{"compound": "Sr₃O(CO₄)", "space_group": "I4/mcm", "method": "r2SCAN", "hull distance [meV/atom]": 71, "cohesive energy [eV atom⁻¹]": 5.64, "calculated density [g/cc]": 5.06}
{"compound": "Cs₃Na(CO₃)₂", "space_group": "P3̄m1", "method": "r2SCAN", "hull distance [meV/atom]": 40, "cohesive energy [eV atom⁻¹]": 4.79, "calculated density [g/cc]": 4.05}
{"compound": "Ra-Ca-Mg-Bi compound RaCaMgBi₂", "space_group": "Cmc2₁", "method": "r²SCAN+rVV10", "hull distance [meV/atom]": 0.0, "cohesive energy [eV atom⁻¹]": 3.13, "calculated density [g/cc]": 6.56, "formation energy E_f calculated with spin–orbit coupling (SOC) [eV atom⁻¹]": -0.945}
{"compound": "potassium platinum bromide K₂PtBr₆", "space_group": "C2/m", "method": "r²SCAN+rVV10", "hull distance [meV/atom]": 0.0, "cohesive energy [eV atom⁻¹]": 3.02, "calculated density [g/cc]": 4.69, "formation energy E_f calculated with spin–orbit coupling (SOC) [eV atom⁻¹]": -1.144, "measured": "K2PtBr6 (Fm-3m): density = 4.66 g/cm³ (297 K), formation enthalpy = -1040 kJ/mol (single crystal, 298 K)"}
{"compound": "cesium iron selenide Cs₉Fe₂Se₇", "space_group": "P2₁3", "method": "r²SCAN+rVV10", "hull distance [meV/atom]": 0.0, "cohesive energy [eV atom⁻¹]": 3.20, "calculated density [g/cc]": 4.46}
{"compound": "LiI·H₂O", "space_group": "Pmma", "method": "r²SCAN+rVV10", "hull distance [meV/atom]": 0.0, "cohesive energy [eV atom⁻¹]": 3.35, "calculated density [g/cc]": 3.33, "formation energy E_f calculated with spin–orbit coupling (SOC) [eV atom⁻¹]": -1.229, "measured": "LiH2IO (Pm-3m): formation enthalpy = -590.5 kJ/mol, or -1.224 eV/atom (powder, 298.15 K, National Bureau of Standards evaluation of thermochemical measurements); LiI(H2O) (phase not stated): density = 3.13 g/cm³"}
{"compound": "calcium magnesium tin arsenide CaMgSnAs₂", "space_group": "Cmc2₁", "method": "r²SCAN+rVV10", "hull distance [meV/atom]": 89, "cohesive energy [eV atom⁻¹]": 3.52, "calculated density [g/cc]": 4.29, "formation energy E_f calculated with spin–orbit coupling (SOC) [eV atom⁻¹]": -0.792}
{"compound": "RbKAu2F8", "space_group": "I-4", "method": "r2SCAN", "hull distance [meV/atom]": 27, "cohesive energy [eV atom⁻¹]": 3.22, "calculated density [g/cc]": 5.55, "formation energy E_f calculated with spin–orbit coupling (SOC) [eV atom⁻¹]": -1.952}